DFT results

Q: What does r2SCAN give for Sr2Pd4P3 (space group I-4m2)?
A: The intrinsic resistivity at 300 K is 41.3 micro-ohm cm.

Q: What does r2SCAN give for CsAuO (space group Cmcm)?
A: The average volume per atom is 30.9 Å³ per atom.
In the lab, CsAuO (I4/mmm) shows a volume of 26.54 Å³/atom (diffraction).

Task: estimate the LDA result for orthorhombic Ag5InSn2 (space group Pmm2) (at 4 GPa).
Answer: average volume per atom 18.1 Å³ per atom

Task: estimate the r2SCAN result for SrCaZr2O6 (space group Pmc21).
Answer: average volume per atom 13.4 Å³ per atom